First-principles data

1. orthorhombic ordered TiI1.5Cl1.5 [#38]: r²SCAN+U+rVV10 hull distance 49 meV atom⁻¹, density 3.81 g/cm³, formation enthalpy with spin-orbit coupling -1.361 eV per atom
2. monoclinic LiUBr2Cl4 [#5]: HSE06 calculated band-gap energy 2.9 eV
3. orthorhombic Cs2BiSb2 [#69]: HSE06 with spin-orbit coupling calculated band-gap energy 0.4 eV
4. tetragonal BaNdCuO2(BO3) [#100]: r²SCAN vibrational free energy at 50 K 71 meV atom⁻¹, vibrational free energy at 100 K 69 meV atom⁻¹, vibrational free energy at 200 K 58 meV atom⁻¹, vibrational free energy at 298 K 39 meV atom⁻¹, vibrational free energy at 600 K -54 meV atom⁻¹, vibrational free energy at 1000 K -231 meV atom⁻¹
5. Au4SnSb3 [Pm-3m], 119Sn Mössbauer spectrum: r²SCAN δ(Sn) relative to CaSnO3 or SnO2 2.51 mm/s, Sn Mössbauer ΔEQ 0.00 mm/s
6. hexagonal Co2TiSn [#194]: r²SCAN volume magnetization μ0M 0.40 T, spin polarisation at the Fermi level 98 % [expt.: Co2TiSn (Fm-3m): saturation moment per atom 0.49 μB]
7. hexagonal LaPt6B2 [#191]: r²SCAN density 14.55 g/cm³, energy above the lowest-energy combination of other phases -74 meV atom⁻¹, cohesive energy 6.34 eV per atom, electronic DOS g(EF) 0.30 per eV per atom
8. LaYRuCu [F-43m]: r²SCAN average volume per atom 22 Å^3/atom
9. tetragonal KFeAs [#129]: r²SCAN+rVV10 shifted to the HSE06 gap refractive index for 589 nm light polarised normal to the c axis 4.84, real part of the refractive index for E ∥ c at 589 nm 2.91
10. amorphous Ti48Ta25Hf7Te20 oxide: r²SCAN+rVV10 (remark: a learned potential made the glass; this method failed its lab check; its conductivities tend to be low) κAF(300 K) 0.726 W/(m·K), thermal diffusivity a (T = 300 K) 0.317 mm²/s
11. K2Na(O2)4 [P-1]: r²SCAN mean Bader charge on potassium atoms 0.90 e, mean Bader charge on sodium atoms 0.90 e, mean Bader charge on oxygen atoms -0.34 e
12. MnTiN2 [I41/amd]: r²SCAN ρ × λ (worst axis) 28.2 ×10⁻¹⁶ Ω m², transport spin polarization -36 %
13. cubic VNi4Pt [#216]: r²SCAN volume magnetization μ0M 0.17 T, spin polarisation at the Fermi level -15 %
14. La2ZnAl [Pmm2]: r²SCAN shortest Zn–Al distance 3.08 Å, shortest La–Zn distance 3.18 Å, shortest La–Al distance 3.22 Å
15. tetragonal ScLi2Sb [#123]: GGA-PBEsol incompressibility 46 GPa
16. monoclinic Ca3ZnCoO6 [#15]: r²SCAN+U shortest Co–O distance 1.87 Å, shortest Zn–O distance 2.10 Å, shortest Ca–O distance 2.36 Å
17. moganite-type AlPO4: r²SCAN highest LO frequency of the IR-active modes 1261 cm⁻¹
18. Sr2ZnSi2O7 [P-421m], Si on Zn's site, in the growth that favours it most: r²SCAN with HSE06 band edges (remark: further charges may be stable) defect formation energy at the valence band maximum (q = +2) -5.82 eV, defect formation energy at the valence band maximum (q = +1) -0.88 eV, defect formation energy at the valence band maximum (q = 0) 3.46 eV
19. TiTaWGa [F-43m]: GGA-PBEsol ΔHf -0.2 eV per atom
20. monoclinic CsBi4Te6 [#12]: revPBE (remark: it relaxed far from the starting structure) a-axis lattice constant 53.475 Å, b lattice parameter 4.498 Å, cell length c 15.166 Å, β angle 98.19 ° [expt.: a = 51.92, b = 4.402, c = 14.512 Å (single crystal, 293 K, single-crystal X-ray diffraction, on the paper's own axes)]
21. cubic Ni [#225], without spin polarization: r²SCAN ΔHf 0.1 eV per atom
22. monoclinic Ge5Se6 [#12]: r²SCAN ΔHf -0.1 eV per atom
23. wurtzite MgSe, Sb at the Mg position (Sb_Mg), site fraction 1/24: r²SCAN+D3(BJ) (remark: doubtful: it includes the strain energy of another functional's geometry) ΔE_sub 4.5 eV
24. trigonal NbNi2P2 [#164]: r²SCAN intraband plasma frequency 4.70 eV, square root of the mean-square Fermi velocity 4.39 ×10⁵ m/s, ρλ 10.4 ×10⁻¹⁶ Ω m², lowest free-carrier plasma energy 4.41 eV, max. plasma freq. 5.24 eV, best-axis ρλ 8.88 ×10⁻¹⁶ Ω m²
25. hexagonal TiNb2B6 [#191]: r²SCAN ρ × λ (worst axis) 9.10 ×10⁻¹⁶ Ω m²
26. orthorhombic ScGe2 [#63]: r²SCAN mean linear thermal expansivity at 100 K 9.4 ppm/°C, mean linear thermal expansivity at 200 K 13.1 ppm/°C, mean linear thermal expansivity at 300 K 14.1 ppm/°C, mean linear thermal expansivity at 400 K 14.5 ppm/°C, mean linear thermal expansivity at 500 K 14.8 ppm/°C, mean linear thermal expansivity at 700 K 15.0 ppm/°C
27. hexagonal Hf3Zr3NiSb2 [#189]: r²SCAN ΔHf -0.6 eV per atom
28. rhombohedral NiCo4VS8 [#160]: r²SCAN Pugh's ductility index (B/G) 1.89, compressional wave velocity 6.65 km/s, shear-wave speed cs 3.70 km/s, Debye velocity 4.12 km/s, Debye characteristic temperature 498 K, minimum lattice thermal conductivity 1.3 W/(m·K)
29. Pm-3m PbTiO3(100) on Pnma SrZrO3(010): r²SCAN+rVV10 work of separation 3.04 J/m2, shortest nearest-neighbor distance across the interface 1.91 Å, potential step due to the interface dipole 2.11 eV
30. tetragonal Ag2PbSiO4 [#82], P = 4 GPa: GW (G0W0@PBEsol) calculated band-gap energy 2.1 eV
31. monoclinic Ca2Cu2Ag [#15]: r²SCAN calculated band-gap energy 0.0 eV
32. Sr0.5Pb0.5HfO3/Y0.5Bi0.5Sc0.25In0.75O3 heterojunction on a (001) Sr0.5Pb0.5HfO3 substrate: a dielectric-dependent hybrid+SOC (remark: this method failed a lab check: barrier for electrons) conduction band discontinuity ΔEc (positive if higher in Y0.5Bi0.5Sc0.25In0.75O3) -0.229 eV